B2Ir6Sn5 (P-62m) by DFT-r2SCAN -> zero-point volume expansion 0.34 % of volume, equilibrium volume at 300 K 16.66 Å^3/atom, mass density at 300 K 13.56 g/cc, B_static 190 GPa, bulk modulus B at 0 K 187 GPa, bulk modulus B at 300 K 182 GPa; vs lab value: volume 16.18 Å³/atom (diffraction)